{"formula": "WSnO4", "sg": "Pnna", "case": "+0.5% biaxial strain in the (001) plane", "xc": "GGA-PBEsol", "remark": "doubtful: two programs disagree under PBEsol", "theoretical minimum direct band gap [eV]": 1.246, "observed": "unstrained WSnO4 (β, cubic, P213): band gap = 2.6 eV"}
{"formula": "2H-CuAlO2", "sg": "P63/mmc", "xc": "HSE", "theoretical minimum direct band gap [eV]": 4.111}
{"formula": "hafnium titanium sulfide (Hf₂TiS₆)", "sg": "P3̄m1", "xc": "DD-RSH-CAM", "theoretical minimum direct band gap [eV]": 1.754}
{"formula": "Al₄BP₅", "sg": "R3m", "xc": "DD-r2SCANH", "theoretical minimum direct band gap [eV]": 2.052}
{"formula": "ZnSb₂O₆", "sg": "C2/m", "case": "at a pressure of 10 GPa", "xc": "HSE", "theoretical minimum direct band gap [eV]": 2.950, "harmonic mean of the directional hole effective masses [m0]": 1.266, "observed": "ZnSb2O6 (P42/mnm) at ambient pressure: band gap = 3.35 eV (powder, UV-vis diffuse reflectance)"}
{"formula": "indium gallium yttrium nitride (InGaY₄N₆)", "sg": "Cm", "xc": "HSE", "theoretical minimum direct band gap [eV]": 2.061}
{"formula": "Ag2InGaSe2Te2", "sg": "C2", "case": "+3% biaxial strain in the (001) plane, other dimensions held", "xc": "HSE", "theoretical minimum direct band gap [eV]": 0.982, "strain energy per atom [meV/atom]": 15.45, "mean in-plane normal stress in the tension-positive convention [GPa]": 2.593}
{"formula": "LaNbO4", "sg": "I41/a", "case": "+0.8% biaxial strain in the (001) plane", "xc": "WC", "theoretical minimum direct band gap [eV]": 4.023, "observed": "unstrained LaNbO4 (monoclinic fergusonite, C2/c): band gap = 4.35 eV (powder, UV-vis diffuse reflectance)"}
{"formula": "ferroelectric NbLiO₃", "xc": "LDA", "theoretical minimum direct band gap [eV]": 3.656, "observed": "smallest direct gap = 4.0 eV (single crystal, 298 K, direct transition)"}
{"formula": "SnCd₂S₂Te", "sg": "P3m1", "case": "fixed Pb₂SnS₂Te cell", "xc": "GGA-PBEsol", "remark": "doubtful: the gap is so narrow that the bands may be crossed or inverted", "theoretical minimum direct band gap [eV]": 0.146}
{"formula": "cadmium selenide (CdSe)", "sg": "R3m", "case": "fixed CdS cell", "xc": "DD-RSH-CAM", "theoretical minimum direct band gap [eV]": 2.267, "observed": "unstrained CdSe (P63mc): band gap = 1.7 eV (300 K)"}
{"formula": "intermetallic ScNiBi", "sg": "F4̄3m", "case": "fixed YNiBi cell", "xc": "LDA", "theoretical minimum direct band gap [eV]": 0.723}
{"formula": "cesium lead bismuth fluoride (CsPbBiF₆)", "sg": "P312", "xc": "HISS", "theoretical minimum direct band gap [eV]": 5.269}
{"formula": "cotunnite HfO₂", "case": "uniaxially strained by +2% along [010]", "xc": "DSH", "theoretical minimum direct band gap [eV]": 5.770, "median photon energy hν for optical transitions [eV]": 11.16, "observed": "unstrained HfO2 (phase not stated): smallest direct gap = 5.9 eV"}
{"formula": "AlTlPAs", "sg": "Cm", "case": "fixed InAlPAs cell", "xc": "evGW@r2SCAN", "theoretical minimum direct band gap [eV]": 1.145}
{"formula": "ordered Ga₀.₇₅In₀.₂₅N", "sg": "R3m", "xc": "AM05", "theoretical minimum direct band gap [eV]": 0.641, "observed": "Ga0.75In0.25N (alloy, wurtzite, P63mc): band gap = 2.71 eV (film, spectroscopic ellipsometry)"}
{"formula": "indium gallium aluminum antimonide (InGaAlSb₃)", "sg": "Cm", "xc": "evGW0@r2SCAN", "remark": "doubtful: the k-mesh, or the interpolation on it, may be too coarse", "theoretical minimum direct band gap [eV]": 1.204}
{"formula": "indium gallium aluminum nitride (InGaAl₂N₄)", "sg": "Amm2", "case": "(001)-plane biaxial strain: -1.5%, cell clamped out of plane", "xc": "GGA-PBEsol", "theoretical minimum direct band gap [eV]": 1.737}
{"formula": "Al₃Ga₄PAs₆", "sg": "R3m", "case": "fixed In₄Al₃PAs₆ cell", "xc": "GGA-PBEsol", "remark": "doubtful: the gap is so narrow that the bands may be crossed or inverted", "theoretical minimum direct band gap [eV]": 0.101}
{"formula": "C₉H₅N", "sg": "P1̄", "case": "at a pressure of 3 GPa", "xc": "r2SCAN+D3(BJ)", "theoretical minimum direct band gap [eV]": 3.029}
{"formula": "tetragonal PbTiO3", "sg": "P4mm", "case": "+1.5% uniaxial strain along [110]", "xc": "r²SCAN", "theoretical minimum direct band gap [eV]": 2.615}
{"formula": "Si3Ge7", "sg": "R3m", "case": "-1% biaxial strain in the (0001) plane", "xc": "HSE", "theoretical minimum direct band gap [eV]": 1.276, "strain energy per atom [meV/atom]": 2.787, "mean in-plane normal stress in the tension-positive convention [GPa]": -2.063}
{"formula": "C₂H₄As₄", "sg": "Cc", "xc": "r2SCAN+D3(BJ)", "theoretical minimum direct band gap [eV]": 1.977}
{"formula": "barium strontium zinc fluoride (Ba₃SrZn₃F₁₄)", "sg": "P31m", "xc": "HSE", "theoretical minimum direct band gap [eV]": 7.426}